When cubic Cs$_{2}$ReCl$_{6}$ in Fm-3m is calculated with DFT (PBE), the maximum local moment m$_{max}$ is 1.77 μ_B, the saturation magnetic polarisation J$_{s}$ is 0.00 T and the energy of the lowest non-ferromagnetic order relative to the ferromagnetic state is -6 meV per magnetic atom.

We ran PBE+D3(BJ) on 2H-SnS$_{2}$ in P-3m1 (+0.5% biaxial strain in the (0001) plane) and found that its out-of-plane strain normal to (0001) is -0.469 %.

We ran PET-OMat-S (machine-learned potential) on monoclinic Fe$_{3}$PdNi$_{2}$ in C2/m (+1% biaxial strain in the (001) plane) and found that its energy relative to the unstrained structure is 1.981 meV atom⁻¹ and its mean in-plane stress (negative in compression) is 2.592 GPa.

We ran r2SCAN+rVV10 on monoclinic GePN$_{3}$ in C2/c and found that its crystal density is 5.26 g/cc and its cohesive energy (E$_{coh}$) is 4.72 eV/atom.

We ran DFT (PBEsol) on PtIrCo in P3m1 (remark: not the ground state) and found that its DOS near E$_{F}$ (about ±0.4 eV) is 1.288 states/eV per atom, its spin polarisation near the Fermi level is -9.08 % and its maximum local spin moment is 1.549 μ_B.

When Li2H in P-3m1 is calculated with DFT (r2SCAN), the energy width ΔE of the transparent range above the lowest plasmon resonance is 0.28 eV, the width of the hyperbolic energy window is 0.73 eV, the C* value in CIELAB colour space is 58, the CIE 1976 lightness (L*) is 81, the CIELAB a* is -13 and the CIELAB yellow-blue coordinate b* is 56.

In the lab, Na3AlP2 (Ibam) shows a volume of 22.63 Å³/atom (diffraction). When Na3AlP2 in Ibam is calculated with LAK, the average volume per atom is 22.1 A^3/atom.

When NaCl-type SrO (-3% biaxial strain in the (001) plane) is calculated with rigid-ion Morse (force field), the energy relative to the unstrained structure is 20.91 meV atom⁻¹ and the mean in-plane stress (negative in compression) is -7.155 GPa.

When a nanosheet of 3R-NbSe$_{2}$ in R3m (2 layers) is calculated with DFT (LDA), the cleavage energy is 0.32 J m⁻².

When the cubic Ba$_{2}$PtAu (211) surface in Fm-3m is calculated with DFT (r2SCAN), the surface formation energy is 0.54 J m⁻².

When orthorhombic NaTi$_{2}$Ni$_{3}$Sb$_{3}$ in Imm2 (temperature: 300) is calculated with Boltzmann equation in PET-OMat (on a structure that the potential relaxed and DFT didn't), the mean free path above which phonons carry half of the heat at room temperature (Boltzmann transport, machine-learned potential) is 38.4 nm.

We ran PBE+D3(BJ) on a nanosheet of monoclinic W$_{4}$SeTe$_{7}$ in Pm (2 layers) and found that its cleavage energy is 0.58 J m⁻².

When a sheet of ReVS3Te in Pmn21 (1 layer) is calculated with MACE-MPA-0+D3(BJ) (machine-learned potential), the cleavage energy is 0.59 J m⁻².

When CsTaCl6 in F-43m is calculated with rev-vdW-DF2 (remark: the crystal is unstable), the hydrolysis energy (forming HCl) is -0.37 eV per H₂O.

When tetragonal WMo$_{2}$ in I4/mmm is calculated with EAM (force field) (remark: without LO-TO splitting), the maximum zone-center phonon frequency (no LO-TO splitting) is 245 cm^-1.

Experiment gives TiO (Fm-3m) a volume of 9.89 Å³/atom (diffraction). We ran DFT (LDA) on TiO in P63/mmc and found that its average volume per atom is 9.1 A^3/atom.